formula	space group	case	theory	remark	result	measured
V3Ta2Si	#194	-	r2SCAN with the coupling to phonons	-	electronic heat capacity coefficient γ_el (r2SCAN functional) 21.92 mJ/(mol K²)	-
WSTe	#8	-	r2SCAN+rVV10	-	unit-cell parameter a 27.91 Å; b-axis lattice constant 3.345 Å; c-axis length 5.770 Å	-
amorphous Ge18S58Se24	-	-	r2SCAN+rVV10	a learned potential made the glass	average Born effective charge of Ge 2.43 e; average Born effective charge of S -0.67 e; average Born effective charge of Se -0.18 e	-
argyrodite-type TaAg7S6	#7	W(Ta) defect	r2SCAN with HSE06 band edges	further charges may be stable	no-phonon line energy for hole trapping by the defect in charge state 0 1.24 eV; Franck–Condon shift for hole capture at charge 0 0.20 eV; mean energy of the phonons coupled to hole capture by a centre of charge 0 32 meV; lower limit of the Huang-Rhys parameter for hole capture at q = 0 6.4; crossing-point barrier for nonradiative multiphonon hole capture by the center in charge state 0 1.31 eV; emission peak energy for radiative hole capture in charge state 0 1.04 eV	-
Pu2BrCl5	#6	-	r2SCAN+rVV10 shifted to the HSE06 gap	-	photon energy hν at the 1 per micron onset of direct absorption 3.32 eV; theoretical E_onset − E_g 0.02 eV; photon energy hν at the 10 per micron onset of direct absorption 5.17 eV; linear absorption coefficient (direct transitions, 589 nm) 0.00 per μm; ideal PCE at 0.5 μm absorber thickness (direct transitions only) 1.7 %	-
Zn2Pt3Pd2	#12	-	r2SCAN meta-GGA	-	interband imaginary permittivity ε″ at 0.5 eV 91; interband imaginary permittivity ε″ at 0.75 eV 78; interband imaginary permittivity ε″ at 1 eV 61; interband imaginary permittivity ε″ at 1.25 eV 43; interband imaginary permittivity ε″ at 1.5 eV 32; interband imaginary permittivity ε″ at 2 eV 19	-
B4PoO8	#15	-	r2SCAN meta-GGA	-	Bader volume averaged over B sites 1.1 Å³; Bader volume averaged over Po sites 15.5 Å³; Bader volume averaged over O sites 11.6 Å³	-
double perovskite BiNaCs2Cl6	-	-	MS2	-	unit-cell parameter a 10.875 Å	a = 10.843 Å (298 K, diffraction)
Bi2Pd2Sr (100)	#11	-	r2SCAN meta-GGA	-	r2SCAN molecular adsorption energy of H2S -0.71 eV	-
Li3RhF6	R-3	-	r2SCAN meta-GGA	-	electron effective mass in the ab plane 9.0 m_0; effective mass of electrons along the crystallographic c axis 16 m_0	-
Ruddlesden-Popper Zr2Ba3S7	#136	-	r2SCAN+rVV10	-	elastic shear modulus 24 GPa; Young modulus 65 GPa	Young's modulus = 69 GPa (nanoindentation of a single crystal)
GaIn2Mg5 (100)	#139	8.9 Å film	HSE06 hybrid DFT	-	theoretical E_gap 0.00 eV	-
SnTlKSe2	#12	-	HSE06 hybrid DFT	-	theoretical min. direct gap 1.60 eV; theoretical band gap with SOC 1.32 eV; theoretical E_g^dir (with SOC) 1.55 eV	-
Y2RaSi3O10	#11	-	r2SCAN meta-GGA	-	energy above the ground-state hull 0.0 meV per atom; E_coh 6.68 eV/atom; density ρ 4.88 g/cm^3; heat of formation with spin-orbit effects included -3.427 eV/atom	-
CaIr4P3	P4/mmm	-	r2SCAN meta-GGA	-	mean ε2 over 800–2500 nm (interband only, no Drude term) 16	-
W2Li2O7	#2	H(i) defect	r2SCAN with HSE06 band edges	-	transition level ε(+1/0) measured from the VBM 3.75 eV; transition level ε(+1/0) measured down from the CBM 1.37 eV; transition level ε(0/-1) measured from the VBM 4.70 eV; transition level ε(0/-1) measured down from the CBM 0.41 eV	-
CsCl-type BeCu (210)	-	-	r2SCAN meta-GGA	-	electron work function 4.66 eV	-
Zn4IrRhGe2	#187	-	r2SCAN meta-GGA	-	4s orbital population per Ge atom (occupied states) 1.5; mean energy of the filled germanium 4s states measured from the Fermi level -9.50 eV; 4p orbital population per Ge atom (occupied states) 3.3; mean energy of the filled germanium 4p states measured from the Fermi level -4.10 eV	-
B2PAs	#122	S(As) defect, 1 in 10	GFN1-xTB (tight binding)	-	theoretical largest energy gap near the Fermi level 1.756 eV; theoretical gap between the highest occupied and lowest unoccupied levels 0.000 eV	-
ScNi4Sn	F-43m	-	r2SCAN meta-GGA	-	second-order elastic constant C11 231 GPa; second-order elastic constant C12 135 GPa; second-order elastic constant C44 81.7 GPa	-
Sr3(BO3)As	P63/mmc	(10-13) surface, ending in half a plane of As over SrO3, from the bulk band edges	r2SCAN meta-GGA	-	surface ionisation energy 4.03 eV	-
Ga2Nb3TaC2	#156	-	r2SCAN meta-GGA	-	cell volume per atom 14.4 Å^3/atom	-
SrHgNiF6	P-31c	-	r2SCAN+U	-	energy above the ground-state hull 53 meV per atom; density ρ 5.47 g/cm^3; heat of formation with spin-orbit effects included -2.670 eV/atom	-
C12H10Cl2HgN2O4	#2	at 0.5 GPa	rVV10	-	cell volume per atom 10.8 Å^3/atom	C12H10Cl2HgN2O4 (P-1) at ambient pressure: volume = 11.63 Å³/atom (298 K, diffraction)
C8H4Cr2O8P2	#64	-	r2SCAN+rVV10	-	unit-cell parameter a 12.11 Å; b-axis lattice constant 11.30 Å; c-axis length 9.524 Å; density ρ 2.009 g/cm^3; mean nearest-neighbor separation 1.272 Å	a = 12.255, b = 11.595, c = 9.72 Å (123 K, diffraction, on the paper's own axes)
bilayer HfTe2	-	-	r2SCAN+rVV10	-	normal traction–separation stiffness 52.5 GPa/nm; tangential interface stiffness (K_t) 19.5 GPa/nm; interlayer gap between outermost atomic planes 3.29 Å	-
CuNpSbO	#129	-	MACE-MPA-0 (machine-learned potential)	-	Hill shear modulus 30.01 GPa; polycrystalline Young's modulus (Hill) 80.39 GPa; single-crystal elastic constant C11 133.4 GPa; single-crystal elastic constant C12 67.37 GPa; single-crystal elastic constant C13 67.26 GPa; single-crystal elastic constant C33 93.84 GPa	-
Y4Co4Ga	C2/m	(100) surface, ending in Y over Y and Co	r2SCAN meta-GGA	-	magnetic moment within the atomic spheres of the uppermost Co atoms 1.48 μB	-
Ge2SiAs3	#12	-	r2SCAN+rVV10	-	shortest Si–As bond length 2.37 Å; shortest Ge–Si bond length 2.39 Å; shortest Ge–As bond length 2.44 Å; d_NN(Ge–Ge) 2.45 Å	-
Mg2Si5N8	#9	-	r2SCAN meta-GGA	signs depend on the cell's orientation	e11 coefficient 0.02 C/m2; e12 coefficient 0.22 C/m2; e13 coefficient 0.20 C/m2; e15 coefficient 0.03 C/m2; e24 coefficient 0.16 C/m2; e26 coefficient 0.02 C/m2	-
CoZrLiGe	#216	-	r2SCAN meta-GGA	-	m*_DOS (electrons) 9.8 m_0; 300 K effective density of conduction-band states N_C 7.6e+20 cm^-3; energy difference between the first and second conduction bands 0.82 eV; effective mass (holes) 1.3 m_0; density of states effective mass of holes 5.0 m_0; VB effective density of states at 300 K 2.8e+20 cm^-3	-
rock-salt ScP	Fm-3m	-	Meep, on r2SCAN	-	wire-grid extinction ratio (ER) at λ = 365 nm 28.2 dB; transmission of the wire grid at 365 nm 65 %	-